Computed values

We ran rVV10 on Mo2CrS2Se4 [No. 156] (-2% isotropic strain within the (0001) plane) (remark: not the ground state; doubtful) and found that its volume is 20 Å³ per atom. We ran r2SCAN meta-GGA on Sr2Au3Ga6 [No. 189] and found that its volume is 21 Å³ per atom. We ran r2SCAN meta-GGA on Na2CuAg3Cl6 [No. 5] (-1.2% isotropic strain within the (100) plane) and found that its volume is 25 Å³ per atom. When CdGaAsO [No. 3] is calculated with r²SCAN+rVV10, the volume is 19 Å³ per atom. When Cd3PbSeTe3 [No. 156] is calculated with r²SCAN0, the volume is 36 Å³ per atom. We ran DFT-LDA on RuCuAl2 [No. 123] and found that its volume is 13 Å³ per atom. When ordered IrIn0.5Ga0.5 [No. 123] is calculated with MACE-MPA-0 (machine-learned potential), the volume is 16 Å³ per atom. We ran r2SCAN meta-GGA on La3Ni4Ge2Si2 [Immm] and found that its volume is 19 Å³ per atom. When Hf5Nb2C6O2 [No. 166] is calculated with r2SCAN meta-GGA, the volume is 12 Å³ per atom. We ran r2SCAN meta-GGA on ZrGaSi2 [No. 74] and found that its volume is 18 Å³ per atom. We ran r2SCAN meta-GGA on BaMgAu2Sn [I-4m2] and found that its volume is 26 Å³ per atom. When Ca2MgBiSb [No. 36] is calculated with r²SCAN+rVV10, the volume is 30 Å³ per atom. We ran r²SCAN+rVV10 on alpha-BeBr2 and found that its volume is 26 Å³ per atom. Experiment gives it a volume of 26.77 Å³/atom (diffraction). We ran HSEsol on LaZr [Pm-3m] and found that its volume is 28 Å³ per atom. We ran SCAN+rVV10 on KCdI2Br [No. 123] and found that its volume is 38 Å³ per atom. When Pd4Cu2Al [No. 1] is calculated with r2SCAN meta-GGA, the volume is 14 Å³ per atom.